Simulation summary

compound	symmetry	system	functional	remark	result	observed
CoF3	C2/c	double counting: following, kelvin: 600	PBEsol+DMFT at 600 K with no U on the anions	-	relative DMFT spectral weight of the magnetic ions at the poorer gap edge (taken as 0 for no gap or a gap set by a wide band) 75 %	-
Be$_{3}$CuTi$_{2}$	R$\bar{3}$m	-	PBEsol	-	computed energy gap 0.0 eV	-
Fe$_{4}$O$_{11}$Sr$_{4}$	Cmmm	-	r2SCAN	-	ΔH$_{f}$ -2.3 eV per atom	-
Nb$_{2}$O$_{5}$Sr$_{2}$	P4/mmm	-	r2SCAN, for the best-conducting or the mean polarisation	above a zero of ε1 at 1.38 eV that is too damped to count	lowest plasmon energy for the most conductive or the average polarisation 2.37 eV	-
BiCl$_{3}$	P6$_{3}$/m	-	r2SCAN	-	ΔH$_{f}$ -1.1 eV per atom	BiCl3 (phase not stated): formation enthalpy = -379 kJ/mol (298 K)
BaHgO$_{2}$	R$\bar{3}$m	-0.5% biaxial strain in the (0001) plane	PBEsol	-	bulk elastic modulus 53 GPa	-
S$_{3}$Zn$_{4}$	P$\bar{4}$3m	-	r2SCAN	-	computed energy gap 1.0 eV	-
LaAgAu	C2/m	-	r2SCAN	-	atomic volume 24 Å³ per atom	-
Cs$_{3}$RbS	Pm$\bar{3}$m	-	r2SCAN+rVV10	-	atomic volume 68 Å³ per atom	-
GaLi$_{2}$Pt	F$\bar{4}$3m	-	PBEsol	-	density ρ 8.613 g/cc; average nearest-neighbor distance ⟨d$_{NN}$⟩ 2.594 Å; unit-cell edge length a 5.990 Å; mean distance d$_{avg}$ of the 8 nearest atoms from the Ga site 2.594 Å	a = 6.069 Å (diffraction)
CdDy$_{3}$Hg$_{2}$Sn$_{2}$	Cmcm	-	r2SCAN	-	density ρ 10.38 g/cc; energy above the convex hull of competing phases 29 meV atom⁻¹; electronic DOS g(E$_{F}$) 0.51 per eV per atom	-
Ir Σ5(310) with Hf	-	-	PBE	-	E$_{GB}$ 0.498 J m⁻²; grain-boundary embrittlement energy E$_{emb}$ -1.01 eV per solute; segregation energy of the most weakly bound segregant -1.56 eV; excess free volume per unit boundary area 1.08 Å	-
PdF4	R-3	-	r2SCAN	-	ΔH$_{f}$ -1.2 eV per atom	-
antiperovskite Ca$_{3}$OPb	Pm$\bar{3}$m	-	PBEsol	-	bulk elastic modulus 57 GPa	-
Al$_{2}$CuRh	P4/mmm	-	PBE	-	ΔH$_{f}$ -0.6 eV per atom	-
PtSiTi	F$\bar{4}$3m	temperature: 300	Boltzmann equation in PET-MAD (on a structure that the potential relaxed and DFT didn't)	-	phonon mean free path at which the normalized cumulative κ$_{L}$ reaches 0.5 (BTE with an MLFF, T = 300 K) 196.1 nm	-
KO$_{4}$ScSi	P31c	-	r2SCAN	-	atomic volume 17 Å³ per atom	-
Cu$_{2}$SiTe$_{3}$	Cc	-	HSE06	-	computed minimum vertical gap between the valence and conduction bands 1.00 eV	-
SeTeZr	P$\bar{3}$m1	sheet, 2 layers	LDA	-	cleavage energy E$_{cl}$ 0.2 J m⁻²	-
LaRbS2	R-3m	-	r2SCAN	-	computed smallest valence-to-conduction band gap at the same k-point 3.220 eV	-
IrPZr	F$\bar{4}$3m	-	HSE06	-	computed minimum vertical gap between the valence and conduction bands 1.57 eV	-
KF	Fm-3m	-	rSCAN	without LO-TO splitting	ω$_{max}$(Γ) 200 1/cm	highest zone-centre phonon = 185.8 cm⁻¹
V2O3	Ibca	-	r2SCAN	-	ΔH$_{f}$ -2.7 eV per atom	V2O3 (R-3c): formation enthalpy = -1228 kJ/mol (298 K)
ellisite (AsS$_{3}$Tl$_{3}$)	-	-	PBE	-	density ρ 6.36 g/cc; energy above the convex hull of competing phases 11 meV atom⁻¹; cohesive energy 2.91 eV per atom	density = 7.04 g/cm³ (ellisite, X-ray density, X-ray diffraction)